{"compound": "hauerite (MnS2)", "space_group": "Pa-3", "experimental value": "volume = 18.76 Å³/atom (diffraction)", "method": "r²SCAN", "volume [Å³ per atom]": 18.5}
{"compound": "Ta₃V₂Al₆", "space_group": "Cmmm, #65", "method": "r²SCAN", "volume [Å³ per atom]": 15.6}
{"compound": "Cu₂HgSnTe₃.₆S₀.₄", "space_group": "I4̄2m, #121", "system": "randomly mixed alloy", "method": "r²SCAN+rVV10", "volume [Å³ per atom]": 28.8}
{"compound": "Sn4SbSe7", "space_group": "P-3m1", "method": "r²SCAN+rVV10", "volume [Å³ per atom]": 26.4}